InGaAs2 in Pmc21, orthorhombic / r2SCAN+rVV10 / average volume per atom 25.2 Å^3/atom
TaNbAs2 in Imm2, orthorhombic, +2.4% biaxial strain parallel to (001) / hybrid DFT (HSE06) / average volume per atom 17.6 Å^3/atom
Mg2HfZrN4 in P2/m, monoclinic / PET-OMAD-S+D3(BJ) (machine-learned potential) / average volume per atom 10.9 Å^3/atom
Cs6TeI2Br2 in C2/m, monoclinic / r2SCAN+rVV10 / average volume per atom 58.6 Å^3/atom
Y2IrAu in Fm-3m / DFT (r2SCAN) / average volume per atom 21.4 Å^3/atom
YMoxMn1−xB4 (x = 0.25) in Pbam, orthorhombic, random-alloy phase / DFT (r2SCAN) / average volume per atom 9.9 Å^3/atom
AlPd2Ga in Cmcm / SG4 / average volume per atom 14.2 Å^3/atom
iron digermanide in I4/mcm, tetragonal, at 3 GPa / hybrid DFT (HSE06) (remark: doubtful) / average volume per atom 14.5 Å^3/atom
C18H12MnN2O4 in P-1 / r2SCAN+rVV10 / average volume per atom 10.6 Å^3/atom
Zr2WGe2Si4 in C222 / DFT (PBEsol) / average volume per atom 15.6 Å^3/atom
Li6CaAmO6 in P-31c / DFT (r2SCAN) / average volume per atom 10.9 Å^3/atom
PdAuZnAl in P4mm, tetragonal / DFT (r2SCAN) / average volume per atom 14.9 Å^3/atom
Cu2ZrTeSe2 in C2/m / DFT (r2SCAN) / average volume per atom 22.2 Å^3/atom
Zr2CuAsP in P3m1, trigonal / r2SCAN+SOC / average volume per atom 17.3 Å^3/atom
NaClO3 in P213 / BLYP / average volume per atom 15.5 Å^3/atom; vs expt.: volume = 14.12 Å³/atom (diffraction)
Cs4Cd2PbGe in Amm2 / DFT (r2SCAN) / average volume per atom 44.9 Å^3/atom